Computed values

Task: estimate the r²SCAN result for ZnAg2P2O7 [P4_2/mnm, no. 136].
Answer: average volume per atom 13 Å^3/atom
As measured, it has a volume of 13.11 Å³/atom (diffraction).

Task: estimate the HSE result for the Nb_{Sn}-Zn_{Sn} associate in rutile SnO2.
Answer: μ_spin(q = +1) 2 μ_B, μ_spin(q = 0) 1 μ_B and μ_spin(q = -1) 0 μ_B

Task: estimate the r²SCAN result for Ba3Mg2Cu2P4 [P-3m1].
Answer: rms vibrational amplitude of phosphorus in the c direction at 298 K 0.094 Å and square root of the mean-square displacement (MSD) of P along an axis normal to c at 298 K 0.085 Å

Task: estimate the r²SCAN+rVV10 with HSE06 band edges result for a Sb_{In} center in ordered In0.5Al0.5Sb [I-42d, no. 122] (remark: further charges may be stable).
Answer: 300 K emission peak width (FWHM) for capture of a CBM electron by the +1 charge state 0.18 eV

Task: estimate the r²SCAN+rVV10 result for CeRbSe2 [R-3m, no. 166].
Answer: ω_max 196 cm-1, highest LO phonon frequency at Γ 196 cm-1, phonon band center 108 cm-1, equivalent Debye temperature for the first phonon frequency moment 206 K, largest gap in the phonon spectrum 0 cm-1 and energy of zero-point lattice vibrations 20.0 meV atom⁻¹

Q: What does r²SCAN give for NaScSi2O6 [C2/c]?
A: The shortest Si–O distance is 1.60 Å, the shortest Sc–O distance is 2.01 Å and the shortest Na–O distance is 2.40 Å.

Q: What does r²SCAN + SOC give for C4H14F4N2Si [P2_1/c, no. 14]?
A: The valence-band spin splitting is 0.00 meV, the valence-band spin-splitting coefficient α is 0.00 eV Å, the SOC-induced conduction-band spin splitting is 0.00 meV and the linear spin-splitting coefficient of the conduction band is 0.00 eV Å.

Q: What does r²SCAN+rVV10 give for ZnCaSrSbAs [Cmc2_1, no. 36]?
A: The EFG Vzz (Sr) is 4.12 ×10²¹ V/m², the Sr quadrupolar asymmetry parameter ηQ is 0.47, the magnitude of the Sr quadrupole coupling constant is 30.4 MHz, the highest Sr NQR frequency is 4.97 MHz, the EFG Vzz (Ca) is -0.78 ×10²¹ V/m² and the Ca quadrupolar asymmetry parameter ηQ is 0.77.